DFT results

- CoNi5 (space group P4/mmm), -0.8% [110] uniaxial strain: PBEsol+DMFT Sommerfeld coefficient γ 132.42 mJ/(mol K²)
- Zr2NbAu (space group P4/mmm), (110) surface, 4.8 Å film: PBEsol+DMFT Sommerfeld coefficient γ 13.804 mJ/(mol K²)
- La3Pd13B2 (space group P6/mmm): DFT (r2SCAN) energy above the convex hull 0.0 meV atom⁻¹, atomisation energy per atom 4.96 eV atom⁻¹, total DOS at the Fermi energy 0.31 per eV per atom, bare Sommerfeld coefficient 13.0 mJ/(mol K²), crystal density 9.75 g/cm3
- Rh6In2C (space group Fm-3m): DFT (r2SCAN) energy above the convex hull 0.0 meV atom⁻¹, atomisation energy per atom 5.27 eV atom⁻¹, total DOS at the Fermi energy 0.71 per eV per atom, bare Sommerfeld coefficient 15.12 mJ/(mol K²), crystal density 11.2 g/cm3
- TiAuCu2 (space group Fm-3m): PBEsol+DMFT Sommerfeld coefficient γ 5.864 mJ/(mol K²)
- orthorhombic ZnSiN2 (space group Pna21): first-order quasi-harmonic phonons in HSE06 (with r2SCAN's k-mesh correction) HSE06 direction-averaged linear CTE at 300 K 4.0 ppm/°C, linear expansion coefficient α averaged over 300–1000 K with the HSE06 hybrid functional 5.6 ppm/°C, average Grüneisen parameter at 300 K (HSE06) 1.00, HSE06 thermal pressure coefficient at 300 K 2.52 MPa/K, Reuss bound on the bulk modulus at 300 K calculated with the HSE06 hybrid functional 206.6 GPa, constant-pressure heat capacity C_p at 300 K (HSE06) 63.2 J/(mol K)
- HfZrPdAg (space group P4mm): DFT (r2SCAN) energy above the convex hull 0.0 meV atom⁻¹, atomisation energy per atom 5.16 eV atom⁻¹, total DOS at the Fermi energy 0.48 per eV per atom, bare Sommerfeld coefficient 4.52 mJ/(mol K²), crystal density 10.57 g/cm3, spin-orbit-corrected formation energy per atom -0.408 eV atom⁻¹
- CoNiAs (space group Pnma): PBEsol+DMFT Sommerfeld coefficient γ 2.871 mJ/(mol K²)
- ScP2S6 (space group R3): r2SCAN+rVV10 energy above the convex hull 96 meV atom⁻¹, atomisation energy per atom 4.01 eV atom⁻¹, total DOS at the Fermi energy 0.53 per eV per atom, bare Sommerfeld coefficient 11.16 mJ/(mol K²), crystal density 2.44 g/cm3
- DyV2Ga4 (space group I4/mmm): PBEsol+DMFT at 600 K with a fixed double counting (remark: 4f levels left out) minimum of the magnetic-ion character at the VBM and at the CBM (DMFT, 0 if gapless or if the gap is set by a wide band) 0.00 %, electronic heat capacity coefficient by DMFT 13.65 mJ/(mol K²)
- LaRhIn (space group P-62m): DFT (r2SCAN) specific heat (300 K) 0.216 J/(g K), electronic part of the specific heat 1.5 J/(mol K)
- Pr2Zn6Ge3 (space group P-62m): DFT (r2SCAN) energy above the convex hull 0.0 meV atom⁻¹, total DOS at the Fermi energy 0.12 per eV per atom, bare Sommerfeld coefficient 3.1 mJ/(mol K²), crystal density 7.17 g/cm3
- MgSO4 (space group Cmcm): DFT (r2SCAN) frequency of the lowest Γ-point optical mode (negative values denote imaginary frequencies) 156.9 1/cm, mean coefficient of linear thermal expansion at T = 300 K 11.98 ppm/°C, Grüneisen constant γ at 300 K 1.114, isobaric heat capacity at 300 K 95.40 J/(mol K), S_298.15 85.44 J/(mol K) [expt.: linear thermal expansion coefficient 12.5 10⁻⁶/K (300 K, neutron powder diffraction); MgSO4 (orthorhombic): standard entropy 91.6 J/(mol K) (298 K); MgSO4 (phase not stated): heat capacity 96.5 J/(mol K) (298 K)]
- TlFeS2 (100) surface (space group C2/m), thickness t = 10.1 Å: PBEsol+DMFT (remark: not the ground state) Sommerfeld coefficient γ 10.772 mJ/(mol K²)
- Eu2MgTcO6 (space group C2/m): DFT (r2SCAN) energy above the convex hull 0.0 meV atom⁻¹, atomisation energy per atom 5.68 eV atom⁻¹, total DOS at the Fermi energy 0.80 per eV per atom, bare Sommerfeld coefficient 18.8 mJ/(mol K²), crystal density 7.27 g/cm3
- FeCo3B2 (space group Fmm2): PBEsol+DMFT Sommerfeld coefficient γ 88.26 mJ/(mol K²)